First-principles data

## Pb2GeTa4O13 (space group P1), temperature: 300
Boltzmann equation in r²SCAN results
mean κ_lat at T = 300 K obtained by solving the phonon Boltzmann equation with r2SCAN force constants: 1.76 W m-1 K-1
minimum principal component of κph(300 K) from the BTE at the r²SCAN level: 1.49 W m-1 K-1
lattice thermal conductivity anisotropy ratio κ_max/κ_min at 300 K (BTE, r2SCAN): 1.36
r2SCAN average phonon linewidth-to-frequency ratio at 300 K: 3.3 %
coherence fraction κC/(κP + κC) at 300 K from r2SCAN BTE calculations: 27.41 %

## K3 Li1 O4 Pt1 (space group C2/c)
r2SCAN results
K 3p orbital occupancy per atom: 5.9
occupied K 3p band center relative to the valence band maximum: -13.36 eV
Pt 5d orbital occupancy per atom: 7.7
occupied Pt 5d band center relative to the valence band maximum: -4.24 eV
O 2p orbital occupancy per atom: 5.1
occupied O 2p band center relative to the valence band maximum: -2.69 eV

## Co1 Sc2 Zn3 (space group R3̄m)
r2SCAN results
stiffness matrix element C11: 179 GPa
stiffness matrix element C12: 76.2 GPa
stiffness matrix element C13: 51.2 GPa
stiffness matrix element C33: 187 GPa
stiffness matrix element C44: 62.9 GPa
stiffness matrix element C14: 9.9 GPa

## Pd3Au3Al (space group Cmmm)
r2SCAN results
average QTAIM atomic volume of Pd: 17.1 Å³
average QTAIM atomic volume of Au: 20.0 Å³
average QTAIM atomic volume of Al: 5.9 Å³

## Au6 Ca1 La5 (space group Immm)
r2SCAN results
ρλ product along the least favorable axis: 16.9 ×10⁻¹⁶ Ω m²

## K4 O12 Zr5 (space group P3̄m1)
r2SCAN results
E_above_hull: 0.0 meV atom⁻¹
atomization energy per atom: 6.33 eV atom⁻¹
density: 4.34 g/cm³

## Cr1 Ni1 Pt3 (space group Cmcm)
r2SCAN results
d ln μ/d ln V of the magnetic moment μ: 1.16
modulus of hydrostatic compression: 224 GPa

## At6 Cs2 Gd1 Li1 (space group Fm3̄m), 155Gd Mössbauer spectrum
r²SCAN+rVV10 results
gadolinium isomer shift δIS (rel. to source in SmPd₃ matrix): 0.54 mm/s
quadrupolar coupling constant at the Gd nucleus: 0.00 mm/s

## As2 S1 Se2 (space group C2/m)
r²SCAN+rVV10 results
B/G ratio: 2.24
speed of longitudinal sound waves: 2.70 km s⁻¹
transverse sound velocity: 1.43 km s⁻¹
average acoustic velocity: 1.59 km s⁻¹
Debye temperature TD: 165 K
minimum lattice thermal conductivity: 0.37 W m-1 K-1

## Bi1 Mn2 O6 Sr1 (space group Cm)
HSE06 results
max abs(m) in Mn atomic spheres: 3.13 μ_B

## thiospinel CuRh₂S₄
anisotropic Eliashberg theory in PBEsol results
critical temperature within the anisotropic Migdal–Eliashberg formalism: 3.7 K
experimental value: superconducting temperature 4.7 K

## Ca2 S6 Tl3 U1 (space group C2/m)
HSE06 results
computed band gap Eg: 2.24 eV